## Zn$_3$Cd$_2$MgS$_6$ (No. 156), biaxial ε$_∥$ = +1%, (11-20) plane
r2SCAN results
calculated E$_g$: 1.86 eV

## Mo2GaC MAX phase (P63/mmc), -2% uniaxial strain along [1-100]
HSE06 results
lowest ω$_{opt}$(Γ) (< 0 if imaginary): 79.83 1/cm

## Fe2NiIr6 (P42/mnm)
r2SCAN results
E$_{form}$: -0.06 eV per atom

## Al$_2$Fe$_5$MnNb$_4$ (No. 38)
MS1 results
electronic density of states near the Fermi level (within about 0.4 eV): 0.721 states/eV per atom
spin polarization ratio near the Fermi energy: 20.86 %
maximum site-projected spin moment: 2.251 μ_B

## ZnCd$_2$MgSe$_4$ (No. 82), Se vacancy, in the growth environment that most promotes this defect
r2SCAN+rVV10 with HSE06 band edges results
remark: further charges may be stable
defect formation enthalpy with the Fermi energy at midgap: 1.69 eV

## Ca3PtAl3Sn2 (P-62m)
PET-OMAD-S (machine-learned potential) results
lowest ω$_{opt}$(Γ) (< 0 if imaginary): 80.87 1/cm

## Ir$_3$WTi$_4$ (No. 139)
r2SCAN results
elastic shear modulus: 84.1 GPa
E-modulus: 225 GPa
Poisson ratio: 0.34
mass per unit volume: 13.2 g/cc
incompressibility K: 234 GPa
universal elastic anisotropy (A$_U$): 1.1

## K2NiF4-type barium orthostannate, (110)-oriented surface, top layer half a plane of O, then Ba$_2$SnO$_2$, from the bulk band edges
r2SCAN results
surface electron affinity (EA): 2.41 eV

## Ge$_3$Si$_{13}$ (No. 1)
r2SCAN results
effective mass of electrons at an angle of 11° to [111]: 0.26 m0
effective mass of electrons at an angle of 21° to [1−10]: 0.28 m0
effective mass of electrons at an angle of 13° to [11−1]: 0.30 m0

## gold trichloride (No. 14)
LDA results
calculated E$_g$: 1.07 eV

## IrCo$_7$MnZr$_3$ (No. 160)
r2SCAN results
volume: 13.9 Å3/atom

## popovite (Cu$_5$O$_{10}$As$_2$)
Boltzmann equation in r2SCAN+U results
wave-like tunneling fraction of the lattice thermal conductivity at 300 K from the Boltzmann transport equation with r2SCAN+U: 25.00 %
average phonon linewidth-to-frequency ratio at 300 K from the Boltzmann transport equation with r2SCAN+U: 5.80 %

## Rh$_4$La$_3$Si$_4$ (No. 217)
r2SCAN results
E$_{form}$: -0.99 eV per atom

## CeNaCl$_4$ (No. 2)
r2SCAN+U results
calculated E$_g$: 1.96 eV

## hexagonal BaTiO3 (P63/mmc)
HSE06 results
high-frequency dielectric constant: 4.98
refractive index n: 2.23
double refraction: 0.052
reflectance R (hν < E$_g$): 0.145
α$_{el}$: 8.99 Å³ per formula unit
observed: refractive index 2.2 (hexagonal, mean index); BaTiO3 (P4mm): size of the birefringence 0.064 (single crystal, at 600 nm); BaTiO3 (tetragonal perovskite, P4mm): electronic permittivity 5.3 (single crystal, ellipsometry)

## Zn$_2$Au$_5$Ag$_5$ (No. 12)
r2SCAN results
C46: 2.3 GPa

## La3Rh2Ge4 (C2/m)
r2SCAN results
shortest Rh–Ge distance: 2.45 Å
shortest La–Ge distance: 3.11 Å

## ZrHfY$_2$As$_4$ (No. 10)
r2SCAN results
number of electrons in occupied 4d states per Y atom: 2.1
number of electrons in occupied 5d states per Hf atom: 2.9
number of electrons in occupied 4d states per Zr atom: 2.9
band center ε_4d − E$_F$ of occupied Zr states: -3.23 eV
number of electrons in occupied 4s states per As atom: 1.5
band center ε_4s − E$_F$ of occupied As states: -11.60 eV

## Rb$_2$SiH$_6$ (No. 225)
PET-OMAD-S (machine-learned potential) results
incompressibility: 17 GPa

## Sn$_2$In$_6$Ag (No. 12)
r2SCAN results
volume: 26.7 Å3/atom

## PuScRb$_2$O$_6$ (No. 225)
r2SCAN results
density of states effective mass for electrons: 17 m0
electron effective density of states (Nc) at 300 K: 1.7e+21 cm^-3
energy offset of the next same-spin conduction band: 0.00 eV
effective hole mass: 7.1 m0
m*$_{DOS}$,h: 27 m0
effective density of states in the valence band at 300 K: 3.6e+21 cm^-3

## Y6GeAs5 (C2/m)
r2SCAN results
400–700 nm absorption cross section per volume of a sphere in water in the small-particle limit: 14 μm²/μm³
700–1350 nm absorption cross section per volume of a sphere in water in the small-particle limit: 9.5 μm²/μm³

## phenacite-type zinc germanate, V$_{\mathrm{Zn}}$ migration, ion charge: 2, path: the easiest
HSE06 on a learned potential's paths results
diffusion barrier: 0.74 eV

## iodosyl sulfate (No. 15), N replacing O, crystallographic site 8f, atomic coordinates (0.22, 0.49, 0.14)
r2SCAN+rVV10 with HSE06 band edges results
number of unpaired electrons (q = +1): 0.00
number of unpaired electrons (q = 0): 1
number of unpaired electrons (q = -1): 0.00

## Au$_{17}$Ba$_2$ (No. 166)
r2SCAN results
DOS at the Fermi level: 0.18 per eV per atom

## AlGaSb$_2$ (No. 160), hole trapped by its own lattice distortion
r2SCAN+rVV10 results
remark: no self-trapped carrier was found
stabilisation energy of the self-trapped state: 0.00 eV

## ZnCo$_2$La (No. 160)
r2SCAN results
plasma frequency ω$_p$: 3.55 eV
root-mean-square Fermi velocity: 4.09 ×10⁵ m/s
ρ$_{0λ}$ product: 17.7 ×10⁻¹⁶ Ω m²
smallest intraband plasma frequency: 2.71 eV
ħω_p (max): 3.90 eV
product of bulk resistivity and mean free path (ρ$_{0λ}$) along the optimal axis: 15.0 ×10⁻¹⁶ Ω m²

## Sc$_2$YTe$_4$ (No. 12)
r2SCAN+rVV10 results
plasma frequency ω$_p$: 1.94 eV
root-mean-square Fermi velocity: 2.92 ×10⁵ m/s
ρ$_{0λ}$ product: 41.4 ×10⁻¹⁶ Ω m²
smallest intraband plasma frequency: 1.10 eV
ħω_p (max): 2.52 eV
product of bulk resistivity and mean free path (ρ$_{0λ}$) along the optimal axis: 28.0 ×10⁻¹⁶ Ω m²

## Cu$_4$Hf$_3$Si$_2$ (No. 189), (10-10)-oriented surface, 16.2 Å slab
HSE06 results
calculated E$_g$: 0.00 eV

## MoTa$_3$ (No. 71)
isotropic Eliashberg theory in r2SCAN results
T$_c$ obtained from the isotropic Eliashberg equations with the r²SCAN functional: 1.9 K

## Rh3SnB (P4/mbm), 119Sn Mössbauer spectrum
r2SCAN results
δ(Sn) relative to CaSnO$_3$ or SnO$_2$: 1.49 mm/s
QS(Sn): -1.67 mm/s
electric field gradient V$_{zz}$ at Sn: 20.1 ×10²¹ V/m²
Sn quadrupolar asymmetry parameter η$_Q$: 0.16

## TaTiSi (No. 69), (131)-oriented surface
r2SCAN results
work function Φ: 4.35 eV